With r²SCAN+SOC, we obtain for HfW3 (P4/mmm) a volume per atom of 16.9 Å³/atom.

With DFT-r2SCAN, we obtain for yttrium zirconium oxide (Y2Zr5O13) (R3, rhombohedral) a volume per atom of 12.1 Å³/atom.

Calculations on barium copper arsenide (BaCuAs) (P-6m2, hexagonal) with AM05 yield a volume per atom of 24.3 Å³/atom.

Calculations on RbNiAsF6 (P3) with r²SCAN+U yield a volume per atom of 17.0 Å³/atom.

In the lab, Ca3NP (Pm-3m) shows a volume of 21.16 Å³/atom (diffraction). Calculations on cubic antiperovskite Ca3NP with DFT-r2SCAN yield a volume per atom of 20.8 Å³/atom.

Calculations on scandium bismuth antimonide (ScBi2Sb) (Cmc21, orthorhombic) with AM05 yield a volume per atom of 27.0 Å³/atom.

Calculations on molybdenum sulfide (Mo2S) (P4/nmm, tetragonal) with DFT-r2SCAN yield a volume per atom of 16.8 Å³/atom.

In experiments on Ni3Ti (P63/mmc), the volume is 11.67 Å³/atom (diffraction). With BEEF-vdW, we obtain for L12 Ni3Ti a volume per atom of 11.9 Å³/atom.

With DFT-PBEsol, we obtain for titanium iridium silicide (TiIrSi) (Pnma, orthorhombic) (+0.5% uniaxial strain along [001]) a volume per atom of 14.3 Å³/atom.

Calculations on Pd2S6TeV3 (P-62m, hexagonal) with DFT-r2SCAN yield a volume per atom of 16.7 Å³/atom.

Calculations on indium selenide (In2Se) (P-3m1, trigonal) with r²SCAN+rVV10 yield a volume per atom of 26.7 Å³/atom.

Calculations on C16H22Br6F2Sb2Sn (P-1, triclinic) with HSE06+D3(BJ) yield a volume per atom of 13.9 Å³/atom.

Measurements on Ti5O9 (P1) find a volume of 10.55 Å³/atom (diffraction). With r²SCAN+U, we obtain for Ti5O9 (P1) a volume per atom of 10.7 Å³/atom.

Calculations on yttrium bismuth oxide (YBiO3) (P3m1, trigonal) (1 + 1 superlattice) with DFT-PBEsol yield a volume per atom of 14.3 Å³/atom.

With r²SCAN-L, we obtain for barium calcium scandium antimonide (Ba2CaScSb2) (P-4m2, tetragonal) a volume per atom of 34.7 Å³/atom.

Calculations on scandium palladium antimonide (ScPd5Sb) (P4/mmm, tetragonal) with SevenNet-l3i5 (machine-learned potential) yield a volume per atom of 17.6 Å³/atom.

Calculations on intermetallic LiZrPd (P4/nmm, tetragonal) with DFT-r2SCAN yield a volume per atom of 17.5 Å³/atom.

With DFT-r2SCAN, we obtain for ordered AlP0.2As0.8 (R-3m, rhombohedral) (+2.4% uniaxial strain along [0001]) a volume per atom of 17.9 Å³/atom.

With r²SCAN-L, we obtain for GaBNP (P3m1) a volume per atom of 11.9 Å³/atom.

Measurements on unstrained O2Ti (I41/amd) find a volume of 11.36 Å³/atom (diffraction). Calculations on anatase (O2Ti) (-0.8% uniaxial strain along [001]) with DFT-PBEsol yield a volume per atom of 11.3 Å³/atom.

Calculations on Cd3Mg2S3Se2 (Imm2, orthorhombic) with DFT-HSE06 yield a volume per atom of 25.7 Å³/atom.

Calculations on mercury zinc sulfide (Hg2Zn5S7) (I-4m2, tetragonal) with r²SCAN+D4+SOC yield a volume per atom of 20.9 Å³/atom.

Calculations on intermetallic Zr2CrAg (P4/nmm, tetragonal) with DFT-r2SCAN yield a volume per atom of 19.1 Å³/atom.

With DFT-r2SCAN, we obtain for calcium iron nitride (CaFeN3) (Cmcm, orthorhombic) a volume per atom of 12.7 Å³/atom.